Compound; Space group; System; Method; Result; observed
Y8Ge3Se3S; R-3m; -; r2SCAN+rVV10; "colour CIELAB (L*) 67; colour CIELAB (a*) 2; colour CIELAB (b*) 3; colour CIELAB (C*) 3"; -
Cs2Rb2HgSb2; R-3m; -; r2SCAN+rVV10; "electrons per atom (filled shells, Cs 5p) 6.0; band centre from the valence band top (filled shells, Cs 5p) -9.58 eV; electrons per atom (filled shells, Rb 4p) 6.0; band centre from the valence band top (filled shells, Rb 4p) -11.90 eV; electrons per atom (filled shells, Hg 5d) 9.9; band centre from the valence band top (filled shells, Hg 5d) -7.08 eV"; -
Pt3PdFe6; P21/m, monoclinic; -; DFT (r2SCAN); "magnetisation 1.72 T; spin polarisation at Fermi level -57 %"; -
TiTaRe2; R-3m; -; DFT-PBEsol; "shear modulus 125 GPa; Young's modulus 326 GPa"; -
Mg3Ir2Ga9; Immm; -; DFT (r2SCAN); "electrons per atom (filled shells, Ir 5d) 8.2; band centre from the Fermi level (filled shells, Ir 5d) -3.09 eV; electrons per atom (filled shells, Ga 4s) 1.1; band centre from the Fermi level (filled shells, Ga 4s) -7.04 eV; electrons per atom (filled shells, Ga 4p) 2.4; band centre from the Fermi level (filled shells, Ga 4p) -4.07 eV"; -
RhFe2BO6; Pnma, orthorhombic; -; r2SCAN+U; formation energy -1.73 eV per atom; -
Zr4SiC2; Cmcm, orthorhombic; -; isotropic Eliashberg theory in r2SCAN; superconducting temperature by isotropic Eliashberg theory in r2SCAN, with any correction for spin-orbit coupling 0.9 K; -
Mg4Zn3; P63/m; -; DFT (r2SCAN); states at the Fermi level 0.26 per eV per atom; -
Zn2MgTeO6; C2/c, monoclinic; at 300 K; DFT (r2SCAN); "cubic forces at classical thermal displacements percent of harmonic 15; four phonon percent of heat carrying phonons scattering 10; tunnelling percent of conductivity 9"; -
RbPSe6; Pca21, orthorhombic; -; r2SCAN+rVV10; calculated least direct gap 2.13 eV; -
Ba3Y2O6; Pbam; -; DFT (r2SCAN); "elastic constant (C11) 177 GPa; elastic constant (C12) 57.8 GPa; elastic constant (C13) 46.1 GPa; elastic constant (C22) 108 GPa; elastic constant (C23) 44.3 GPa; elastic constant (C33) 173 GPa"; -
Al2USi; P4/mmm, tetragonal; -; DFT (r2SCAN); calculated band gap 0.00 eV; -
Ni5NbP6O24; R3, rhombohedral; -; r2SCAN+U shifted to the HSE06 gap; "refractive index at 589 nm (across c) 1.52; refractive index at 589 nm (along c) 1.49"; -
Hf5TaRu6; Immm; -; DFT (r2SCAN); "colour CIELAB (L*) 76; colour CIELAB (a*) 2; colour CIELAB (b*) 1; colour CIELAB (C*) 2"; -
zircon-type HfSiO4; -; -; DFT (r2SCAN); "shear modulus 114 GPa; Young's modulus 296 GPa; Poisson ratio 0.29; density 6.95 g/cm³; hydrostatic bulk modulus 235 GPa; universal anisotropy index 1.0"; Young's modulus 297 GPa (powder, nanoindentation), density 7 g/cm³ (hafnon, zircon type)
CsGaS2O8; P-3, trigonal; -; DFT (r2SCAN); distance to the next valence band 0.00 eV; -
SbGa3P3As; R3m, rhombohedral; -; DFT-PBEsol; formation energy -0.13 eV per atom; -
Th3CrN6; Cmc21, orthorhombic; -; DFT (r2SCAN); "energy above hull 0.0 meV/atom; cohesive energy 6.58 eV/atom; density 8.92 g/cm³; formation energy with spin-orbit coupling -1.575 eV/atom"; -
Hg5PbSe2Te4; Cm, monoclinic; at 2 GPa; PET-OMat-S+D3(BJ) (machine-learned potential); volume 32.7 Å³ per atom; -
ordered CdSe0.2Te0.8; R3m, rhombohedral; -3% biaxial strain in the (0001) plane, other dimensions held; DFT-PBEsol; lowest optical phonon at the zone centre (negative if imaginary) 18.18 cm⁻¹; -
Ga2SrBaSi2; P-3m1, trigonal; -; DFT (r2SCAN); bulk modulus 56 GPa; -
In3Y9O2; P-3m1, trigonal; -; DFT (r2SCAN); "elastic constant (C11) 132 GPa; elastic constant (C12) 45.0 GPa; elastic constant (C13) 37.4 GPa; elastic constant (C33) 140 GPa; elastic constant (C44) 38.5 GPa; elastic constant (C14) -7.8 GPa"; -
FeTiB3; Cmcm, orthorhombic; -; DFT (r2SCAN); states at the Fermi level 0.27 per eV per atom; -
SeS; C2, monoclinic; -; r2SCAN+rVV10; "elastic constant (C44) 13.5 GPa; elastic constant (C55) 4.2 GPa; elastic constant (C66) 4.2 GPa; elastic constant (C15) 0.2 GPa; elastic constant (C25) 0.7 GPa; elastic constant (C35) -0.7 GPa"; -